DFT results

With HSE06, we obtain for InAlPSb in P3m1, no. 156 a calculated minimum vertical band gap of 0.739 eV.

With HSE06, we obtain for chalcopyrite CdSiAs2 (-2% uniaxial strain along [001]) a calculated minimum vertical band gap of 1.469 eV, a directional harmonic mean hole mass ⟨1/m_h*⟩⁻¹ of 0.178 m_0, an energy relative to the unstrained structure of 1.639 meV atom⁻¹ and a uniaxial stress σ (positive in tension) of -1.004 GPa. When unstrained CdSiAs2 (I-42d) is measured, the band gap is 1.6 eV.

With r2SCAN, we obtain for GaAl2B2N5 in Cm, no. 8 (+5.4% shear strain between [001] and [010]) a calculated minimum vertical band gap of 3.605 eV.

Calculations on YAgTe2 in P-421m with SCAN+rVV10 yield a calculated minimum vertical band gap of 1.048 eV.

Calculations on K2NiF4-type Ca2SiO4 in I4/mmm (+1.5% shear strain between [001] and [100]) with B3PW91 yield a calculated minimum vertical band gap of 7.238 eV.

With LDA, we obtain for pyrite-type SiO2 in Pa-3 a calculated minimum vertical band gap of 4.606 eV. When SiO2 (P42/mnm) is measured, the optical gap is 8.75 eV (single crystal, 290 K, optical absorption threshold).

With PBEsol, we obtain for ZnAl2SeTe3 in P1, no. 1 (-0.75% uniaxial strain along [001]) a calculated minimum vertical band gap of 1.640 eV.

Calculations on BSbO4 in F-43m, no. 216 with HISS+SOC yield a calculated minimum vertical band gap of 5.440 eV.

Calculations on AgCuIn2S4 in I-42m, no. 121 with r2SCAN yield a calculated minimum vertical band gap of 0.314 eV.

Calculations on KSrI3 in Cmcm, no. 63 (at 2 GPa) with sX-LDA yield a calculated minimum vertical band gap of 4.354 eV.

With DD-RSH-CAM, we obtain for SnGe4O9 in C2, no. 5 a calculated minimum vertical band gap of 5.977 eV.

Calculations on XeC2O4F2 in C2/m, no. 12 (at 1 GPa) with HSE06+D3(BJ) yield a calculated minimum vertical band gap of 5.447 eV.